DFT results

[r2SCAN] Li3 Mn1 S6 Ti2 [#12]: mean atomic volume = 17 Å³/atom
[r2SCAN+rVV10] Zr₀.₉₅₂W₀.₀₄₈S₂ [#164], random substitutional alloy: mean atomic volume = 23 Å³/atom
[r2SCAN+rVV10 with HSE06 band edges] ZnF₂(110) deposited on tetragonal GeO₂(100): valence band offset of the film with respect to the substrate = -0.76 eV, conduction band offset of the film with respect to the substrate = 1.64 eV
[r2SCAN] In1 Sn1 Zr6 [#187]: mean Bader atomic volume of zirconium = 20.2 Å^3, mean Bader atomic volume of indium = 27.6 Å^3, mean Bader atomic volume of tin = 29.9 Å^3
[r2SCAN] Ba1 Ga1 In2 (0 1 0) [#38], 12.6 Å thick film: WF = 3.4 eV
[PET-OMAD-S (machine-learned potential)] Os1 Ru1 Te4 [#10]: E_f = -0.2 eV per atom
[r2SCAN+U] Co1 Mn2 O12 P3 [#2]: saturation magnetization = 0.17 T
[r2SCAN with HSE06 band edges] RhO₂ contact to c-BN(110) (remark: this method failed its lab check): n-SBH = 4.53 eV, p-SBH = 1.26 eV
[HSE06] sodium stannate [#12]: calculated min. direct gap = 4.50 eV, calculated SOC-corrected band gap = 4.39 eV, calculated spin-orbit-corrected direct band-gap energy = 4.49 eV; vs measured: Na2SnO3 (C2/c): band gap = 4.2 eV (powder, diffuse reflectance at room temperature)
[r2SCAN+rVV10] Bi1 I4 Li1 [#10]: energy above the convex hull = 18 meV atom⁻¹, cohesive energy E_c = 2.45 eV per atom, mass density = 5.35 g/cm^3, formation energy with SOC = -0.730 eV per atom
[r2SCAN+SOC] Cs2Te3 [Cmc21] (remark: The undoped crystal's own electrons and holes change the coefficient by 10 μV/K or more up to 10¹⁸ per cm³ at 600 K and up to 10¹⁹ at 900 K, and the second set's often at heavier doping and lower temperature too. Those values, of which some even have their sign reversed, hang on the gap, and on giving electrons and holes the same relaxation time. r2SCAN usually makes a gap too narrow. HSE06 gives these bands a gap of 1.08 eV): intrinsic a-axis conductivity per unit relaxation time (σ_a/τ) at T = 600 K = 0.021 ×10¹⁸ per Ω m s, intrinsic a-axis conductivity per unit relaxation time (σ_a/τ) at T = 900 K = 0.36 ×10¹⁸ per Ω m s, σ_c/τ (undoped, 600 K) = 0.012 ×10¹⁸ per Ω m s, σ_c/τ (undoped, 900 K) = 0.22 ×10¹⁸ per Ω m s
[r2SCAN+rVV10 with HSE06 band edges] TaBO₄(110) deposited on BaSiO₃(001): valence band offset of the film with respect to the substrate = -0.70 eV, conduction band offset of the film with respect to the substrate = -1.86 eV
[r2SCAN] Ca1 O6 Sn2 Sr1 [#148], carriers: electrons, per-atom: 0.05: r2SCAN superconducting T_c for n-type doping of 0.05 electrons/atom = 8.5 K, anisotropic T_c at a doping of 0.05 electrons per atom (r2SCAN) = 10.0 K, r2SCAN λ_ep at 0.05 e⁻/atom doping = 0.75, r2SCAN logarithmically averaged phonon energy ħω_log with 0.05 added electrons per atom = 19.9 meV
[r2SCAN] Ge1 In1 Sr1 [#12]: In quadrupolar coupling magnitude = 107 MHz, highest In NQR frequency = 16.9 MHz, V_zz(Ge) = 4.53 ×10²¹ V/m², quadrupole asymmetry parameter for germanium = 0.47, Ge quadrupolar coupling magnitude = 21.5 MHz, highest Ge NQR frequency = 3.51 MHz
[r2SCAN+U] F5 O1 V2 [#1], evaluated at temperature T = 600 K: third-order anharmonic force in classically sampled thermal configurations as a percent of the harmonic force = 28, percent of heat-carrying phonon scattering due to four-phonon processes = 17, percentage of lattice thermal conductivity from wave-like tunnelling = 21
[HSE06] Fe2 O5 P1 [#15]: calculated energy band gap = 0.8 eV
[r2SCAN] Cu1 Hf2 Ti1 [#123]: R(450 nm) = 51 %, R(550 nm) = 63 %, R(633 nm) = 66 %, R(650 nm) = 66 %
[r2SCAN+rVV10] Li1 Sb4 Te7 [#164]: shear modulus μ = 17 GPa, E-modulus = 43 GPa
[BEEF-vdW] copper diphosphide [#14]: E_f = -0.1 eV per atom; vs measured: formation enthalpy = -121 kJ/mol, or -0.418 eV/atom (298.15 K)
[r2SCAN+rVV10] TcC4H6S4 [C2/m]: single-crystal elastic constant C44 = 3.7 GPa, single-crystal elastic constant C55 = 14.8 GPa, single-crystal elastic constant C66 = 2.6 GPa, single-crystal elastic constant C15 = 0.8 GPa, single-crystal elastic constant C25 = 0.8 GPa, single-crystal elastic constant C35 = -2.3 GPa
[HSE06] Ag2 Ba1 Mg1 Nb2 O8 [#147], keeping the BaMgAg₂As₂O₈ lattice: calculated minimum direct band gap = 4.651 eV
[r2SCAN] O6 Sc3 Y1 [#11]: static dielectric constant κ = 20
[r2SCAN+rVV10] cesium hydrosulfide [#87]: mean Bader charge on cesium atoms = 0.81 e, mean Bader charge on hydrogen atoms = -0.07 e, mean Bader charge on sulfur atoms = -0.74 e
[r2SCAN] Eu1 K1 O12 P4 [#14]: E_f = -2.6 eV per atom